Calculated properties

## Cu2Zn in Cmmm
r²SCAN results
remark: metallic, and in good metals electrons carry most of the heat
ratio of bulk modulus to shear modulus: 2.97
longitudinal elastic wave velocity (v_l): 4.85 km s⁻¹
transverse speed of sound: 2.34 km s⁻¹
average speed of sound: 2.63 km s⁻¹
Θ_D: 341 K
minimal lattice thermal conductivity (k_min): 1.0 W/(m K)

## Rb2CrF5 in Pnma
r2SCAN+U results
magnetization M: 0.00 Bohr magnetons per atom

## Zr2PtAl2 in P4/mbm
r²SCAN results
resistivity × MFP, worst axis: 45.4 ×10⁻¹⁶ Ω m²

## ScPO4(100) on Ca2SnO4(010)
r2SCAN+rVV10 results
interface separation energy: 2.18 J m⁻²
shortest nearest-neighbor distance across the interface: 2.07 Å
interface dipole Δ: 2.51 eV

## NaTlF2 in P4/nmm
r2SCAN+rVV10 results
average electron effective mass: 0.63 m_e

## CoNi4Ir2 in C2/m
r²SCAN results
plasma energy ħω_p: 4.16 eV
square root of the mean-square Fermi velocity: 3.01 ×10⁵ m/s
ρ_0λ product: 9.95 ×10⁻¹⁶ Ω m²
ω_p,min: 3.64 eV
maximum Drude plasma frequency: 4.60 eV
best-axis ρλ: 8.48 ×10⁻¹⁶ Ω m²

## CaTiCu2Ge in I-4m2
GGA-PBEsol results
frequency of the lowest Γ-point optical mode (negative values denote imaginary frequencies): 130.2 cm⁻¹
ρ_ab (phonon-limited, 300 K): 40.06 micro-ohm cm
e-ph resistivity at room temperature (I ∥ c): 192.8 micro-ohm cm
λ_e-ph: 0.276
electron mean free path at room temperature: 4.675 nm

## Mg3Pd4Al in I4/mmm
r²SCAN results
cell length a: 4.406 Å
cell length c: 12.57 Å
calculated density: 7.150 g/cc
average nearest-neighbor distance: 2.686 Å

## Mg2VO3 in P-3m1
HSE06, on the structure from r2SCAN results
ε_∞: 3.75

## TmRuB2 in Pnma
r²SCAN results
PDOS(E_F) of thulium 5d orbitals per eV per atom of Tm: 0.39
PDOS(E_F) of ruthenium 4d orbitals per eV per atom of Ru: 1.22
PDOS(E_F) of boron 2p orbitals per eV per atom of B: 0.30

## CaCd2Se3 in Imm2
r2SCAN+rVV10 results
computed E_g^dir: 1.88 eV

## Ba3Zn3Al in Cmcm
r²SCAN results
bare intraband plasma frequency ħω_p: 1.93 eV
smallest eigenvalue of the unscreened plasma frequency tensor: 1.23 eV
lowest volume plasmon energy E_p: 9.43 eV
quasi-static Q_LSPR (−ε_1/ε_2) at 633 nm: 0.51
solar energy absorption of an opaque layer: 40 %
fraction of daylight transmitted by a 10-nm-thick film: 35 %

## Gd3WO6(BO3) in P63
r2SCAN and HSE06 results
ε_∞: 3.99
lattice contribution to the permittivity ε_latt: 11.6
refractive index: 2.00
birefringence magnitude: 0.020
reflectivity below the band gap: 0.111
optical polarizability: 20.5 Å³ per formula unit

## BiInBr6 in C2
r2SCAN+rVV10 results
number of electrons in occupied 4p states per Br atom: 5.3
centroid of the occupied Br 4p PDOS (E_VBM = 0): -1.57 eV

## C6H13ClN2 in Cmc21, at 3 GPa
r2SCAN+D4 results
volume per atom: 7.0 Å3/atom
expt.: C6H13ClN2 (Cmc21) at ambient pressure: volume 8.63 Å³/atom (295 K, diffraction)

## P63/mmc Ta2GaC(0001) on P63/mmc Ru(0001)
r2SCAN+rVV10 results
interface separation energy: 6.09 J m⁻²
shortest nearest-neighbor distance across the interface: 2.53 Å
Φ(Ta2GaC) − Φ(Ru): -0.0749 eV

## Cu2MgSiSe4 in Pmn21, gap: HSE06, wavelength: 589, thickness: 500
r2SCAN+rVV10 with independent particles and HSE06's gap, at 589 nm results
refractive index n at 589 nm (below the direct band gap): 2.80
birefringence at 589 nm (if below the direct band gap): 0.078

## NbRu5Ga4 in P4/mmm
r²SCAN results
bulk modulus: 228 GPa

## MgGa2SiN4 in I-42m
r²SCAN results
heat of formation: -0.97 eV/atom

## Zr3Ta6C7 in P-31m
r²SCAN results
elastic shear modulus: 125 GPa
modulus of elasticity: 322 GPa

## MgCrF6 in R-3
r2SCAN+U results
stiffness matrix element C11: 65.5 GPa
stiffness matrix element C12: -18.2 GPa
stiffness matrix element C13: 25.0 GPa
stiffness matrix element C33: 102 GPa
stiffness matrix element C44: 53.1 GPa
stiffness matrix element C14: -23.8 GPa

## Ba2Y(CO3)2F3 in Pbcn, at 600 K
r²SCAN results
cubic-to-harmonic force ratio in percent at classical thermal displacements: 20
four-phonon percentage of the total scattering rate of heat-carrying phonons: 25
tunnelling contribution as a percentage of thermal conductivity: 46

## MnHP2O7 in P21/c, (001) surface, ending in Mn over HO4, from the bulk band edges
r2SCAN+U results
surface electron affinity (EA): 6.06 eV

## murdochite-type Mg6MnO8
PBEsol+DMFT results
maximum long-time d-shell magnetic moment in the paramagnetic phase: 2.982 μB
maximum instantaneous local moment of a d shell: 3.181 μB